DFT results

Q: What does r2SCAN+rVV10, harmonic give for yttrium hydroxide (Y(OH)3) [P21]?
A: The zero-point energy (r2SCAN) is 168.1 meV/atom and the r2SCAN vibrational entropy at 298 K is 96.6 J/(mol K).
As measured, Y(OH)3 (P63/m) has a standard entropy of 99.19 J/(mol K) (298.15 K, low-temperature calorimetry).